formula, space group, system, theory, remark, result, experiment
Mo5NbTi4, "P4/mmm, no. 123", -, vdW-DF-C09, -, N(E) within ~0.2 eV of EF 1.486 states/eV per atom, -
CrAgSe2, "R3m, no. 160", -, DFT (r2SCAN), -, "pressure coefficient of the band gap dE_g/dP 1.2 meV/GPa; calculated bandgap volume deformation potential αV -0.08 eV; calculated aV (lowest direct gap) -0.33 eV; volume dependence of the magnetic moment, ∂ln m/∂ln V 0.55; hydrostatic bulk modulus 69.5 GPa", "bulk modulus 57.8 GPa (roughly, at room temperature, from ultrasonic speeds of sound)"
AlMgLa3SrO8, "Amm2, no. 38", conduction electrons, r2SCAN+SOC, -, thermopower at 900 K for a doping level of 1e+18 cm⁻³ -574 uV/K; thermopower at 900 K for a doping level of 1e+19 cm⁻³ -377 uV/K; thermopower at 900 K for a doping level of 1e+20 cm⁻³ -189 uV/K; thermopower at 900 K for a doping level of 1e+21 cm⁻³ -56 uV/K, -
BaPd(010) [Cmcm] on Y5Si3(10-10) [P6_3/mcm], -, -, r2SCAN+rVV10, -, ideal work of separation (W_sep) 1.36 J m-2; shortest nearest-neighbour distance across the interface 2.85 Å; work function difference (BaPd minus Y5Si3) -0.87 eV, -
A15 IrV3, -, -, DFT (LDA), doubtful: it includes the strain energy of another functional's geometry, heat of formation -0.47 eV/atom, -
MoB, "I4_1/amd, no. 141", dilute oxygen replacing boron, DFT (r2SCAN), -, E_sol at the solubility limit 3.26 eV; ΔV on adding the solute 2.8 Å³ per solute atom, -
BiAl2As, "I-42d, no. 122", -, r2SCAN+rVV10, -, incompressibility 60 GPa, -
AlLaGe, "I4_1md, no. 109", positive charge carriers (holes), HSE06+SOC, -, thermopower at 900 K for a doping level of 1e+18 cm⁻³ 7 uV/K; thermopower at 900 K for a doping level of 1e+19 cm⁻³ 8 uV/K; thermopower at 900 K for a doping level of 1e+20 cm⁻³ 24 uV/K; thermopower at 900 K for a doping level of 1e+21 cm⁻³ 72 uV/K, -
C4H5N3O5, "P-1, no. 2", -, r2SCAN+D3(BJ), -, V/N 9.4 Å³ per atom, "volume 9.84 Å³/atom (170 K, diffraction)"
AlInCu2Te4, "I-4, no. 82", "antisite copper on the indium sublattice, in the growth environment that most promotes this defect", r2SCAN+rVV10 with HSE06 band edges, -, E_form at the VBM (q = 0) 0.99 eV; E_form at the VBM (q = -1) 1.14 eV; E_form at the VBM (q = -2) 1.64 eV, -
Ga6PAs5, "R3, no. 146", -, GFN1-xTB (tight binding), -, G_VRH 30.39 GPa; E_Hill 77.42 GPa; elastic tensor component C11 101.8 GPa; elastic tensor component C12 38.79 GPa; elastic tensor component C13 27.21 GPa; elastic tensor component C33 123.3 GPa, -
"La5Si3/Si(111) Schottky contact, with Zr segregation", -, -, DFT (r2SCAN), -, specific interfacial energy -0.13 J m-2, -
BaSr3Zr4O12, Pm, -, DFT (r2SCAN), -, static εr 39.6, -
Zn2NiO4, Imma, -, r2SCAN+U, -, total magnetic moment per atom 0.00 Bohr magnetons per atom, -
NiBF5, "C2/c, no. 15", -, r2SCAN+U, -, total magnetic moment per atom 0.00 Bohr magnetons per atom, -
CuNi2P2O8, "P2_1/c, no. 14", -, r2SCAN+U and HSE06, -, highest polar LO phonon frequency 1165 cm-1, -